According to r²SCAN, Ca₂SnMoO₆ [P2₁/c] has a net spin moment of 0.2 μ_B/atom. According to r²SCAN, stillwellite-type PrGeBO5 [P31] has a hole effective mass along c of 1.0 m0. According to r2SCAN+rVV10, Im-3m Cs(111) on I4/mmm Pa(110) has a W_sep of 0.68 J/m^2, a smallest cross-interface atomic separation of 3.84 Å and a junction contact potential of -1.64 eV. According to revTPSS, Pb3Ti2SnO9 [Cm] (-3% uniaxial strain along [001]) has a mh* (harmonic average over directions) of 0.602 m0. According to r²SCAN, Mg₂Ru₅GaP₂ [P4/mbm] has a spectral position of the reflectivity minimum of 430 nm and a R at the reflectance dip of 36 %. At the MACE-MPA-0 (machine-learned potential) level, AgMnPO₅ [P1̄] shows a VRH shear modulus G of 21.23 GPa, an E_VRH of 54.61 GPa, a Poisson's ratio (Voigt–Reuss–Hill average) of 0.286, a longitudinal acoustic velocity (polycrystalline average) of 3.885 km/s, a transverse wave speed cT in a polycrystalline solid of 2.127 km/s and a Debye temperature from elastic constants of 307.5 K. At the r2SCAN+rVV10 with HSE06 band edges level, the AlF₃(101̄4) (R3̄c)/As₂S₃(010) (P2₁/c) interface shows a valence band discontinuity ΔEv (positive if higher in AlF₃) of -7.23 eV and a conduction band discontinuity ΔEc (positive if higher in AlF₃) of 0.81 eV. At the r²SCAN level, a dilute W solute in Cu3Al [Pmmn] (remark: it replaces Cu; with a chemical potential of -0.07 eV for the replaced atom) shows an E_sol relative to the pure solute element of 1.81 eV. At the r2SCAN+D3(BJ) level, La₂GeBr₂ [P3̄m1] shows an average volume per atom of 33 Å³ per atom. According to r²SCAN, HfPd₄Pt₃ [Immm] has a bulk resistivity times mean free path along the axis where the product is largest of 20.7 ×10⁻¹⁶ Ω m². According to DD-RSH-CAM, an O vacancy in rubidium periodate [I4₁/a] (remark: further charges may be stable) has a donor level (0/+) above Ev of 2.79 eV and a donor level (0/+) below Ec of 4.98 eV. According to MS1, ZrTa₂Nb₃ [P4/mmm] has an average volume per atom of 19 Å³ per atom. At the r2SCAN+rVV10 level, the (101̄0) K₅AuP₂ surface [P6₃/mmc] (top layer a half-occupied layer of K, then K₃AuP₂) shows a surface energy of 0.3 J/m^2. According to r²SCAN, VW₈Mo₄ [R3̄m] (remark: metallic, and in good metals electrons carry most of the heat) has a ratio of bulk modulus to shear modulus of 2.08, a longitudinal acoustic velocity of 5.58 km/s, a speed of sound (transverse waves) of 3.02 km/s, an average speed of sound of 3.37 km/s, a TD of 402 K and a minimum lattice thermal conductivity of 1.0 W/m·K. According to r2SCAN with HSE06 band edges, C on the P site in BaP₈ [P1̄] (2i site at (0.1, 0.73, 0.96), under the growth conditions most favorable for the defect) has a defect formation energy ΔHD,q (q = +1, EF = EV) of 1.73 eV, a defect formation energy ΔHD,q (q = 0, EF = EV) of 1.84 eV and a defect formation energy ΔHD,q (q = -1, EF = EV) of 2.40 eV. At the r2SCAN+rVV10 level, amorphous Ge10Si5S85 (remark: a learned potential made the glass) shows an isochoric specific heat capacity from harmonic phonons at 500 K of 0.656 J/g·K and an isochoric specific heat capacity from harmonic phonons at 600 K of 0.667 J/g·K. At the r²SCAN level, ZrNb₃Rh₆ [P2₁/m] shows a nearest-neighbour bond length d(Nb–Rh) of 2.66 Å, a closest Rh–Rh contact distance of 2.69 Å and a nearest-neighbour bond length d(Zr–Rh) of 2.73 Å. According to r2SCAN+U, K3TiF6 [P-1] has an energy above the hull (EAH) of 15 meV atom⁻¹ and a volumetric mass density of 2.74 g cm⁻³. According to r2SCAN+rVV10, KBrF [I4/mmm] has an average volume per atom of 23 Å³ per atom. According to RPBE, scheelite-type strontium molybdate has an a-axis lattice constant of 5.545 Å and a c-axis length of 12.484 Å. In the lab, SrMoO4 (I41/a) shows a = 5.394, c = 12.019 Å (scheelite, laboratory powder x-ray diffraction). At the r2SCAN+rVV10 level, AuInHfO₅ [P2₁] shows a net spin moment of 0.0 μ_B/atom. According to r2SCAN+U, Ba₂LaCrO₆ [C2/m] has a ΔHf of -2.8 eV per atom. According to LDA, CuBiTe [Pmn21] (remark: doubtful) has a N(E) within ~0.2 eV of EF of 0.332 states/eV per atom. According to r2SCAN+rVV10, the BeAl₂O₄(100)–Ta(110) interface has an interfacial separation of 2.04 Å. According to B3LYP, CASN [Cc] (structure from r2SCAN relaxation) has a computed bandgap of 5.1 eV. When CaAlSiN3 (orthorhombic, Cmc21) is measured, the band gap is 4.91 eV. According to r²SCAN, Ca2Ni3PtP4 [P-4m2] has an intraband plasma frequency of 3.59 eV, an rms Fermi velocity ⟨v_F²⟩^(1/2) of 3.73 ×10⁵ m/s, a figure of merit ρ0λ of 16.8 ×10⁻¹⁶ Ω m², a minimum unscreened plasma frequency of 3.08 eV, a largest intraband plasma frequency of 3.82 eV and a best-axis ρλ of 14.5 ×10⁻¹⁶ Ω m². At the r2SCAN+rVV10 level, C14H12Cl2O2 [P-1] shows a K0 of 13 GPa. At the r²SCAN level, Fe₂NiAu [P4/mmm] shows a Fe-projected spin moment magnitude from a calculation with spin-orbit coupling of 3.09 Bohr magnetons, a Ni-projected spin moment magnitude from a calculation with spin-orbit coupling of 0.83 Bohr magnetons and a total spin moment (SOC included) of 6.80 μB per formula unit. At the HSE06 level, Zr2IrNi3 [R-3m] (remark: without LO-TO splitting) shows an ω_max(Γ) of 337 cm^-1. According to r²SCAN, Sc₂TiNi₃ [Immm] has an unscreened free-carrier plasma energy ħω_p of 3.68 eV, a lowest unscreened intraband plasma energy over electric-field directions of 1.98 eV, a lowest plasmon energy of 13.76 eV, a solar absorptance of an opaque sample of 43 %, a fraction of daylight transmitted by a 10-nm-thick film of 28 % and a hyperbolic spectral bandwidth Δ(ħω) of 0.00 eV. At the r²SCAN level, yttrium fluorosulfide [R3̄m] (at a temperature of 300 K) shows a 100 × F_cubic/F_harmonic at classical thermal displacements of 17, a four-phonon scattering as a percentage of all scattering of heat-carrying phonons of 7 and a coherences' conductivity κC as a percentage of total lattice thermal conductivity of 4. According to r²SCAN, HgSnSe [Cmme] (+1% isotropic strain within the (001) plane) has a N(E) within ~0.2 eV of EF of 0.114 states/eV per atom.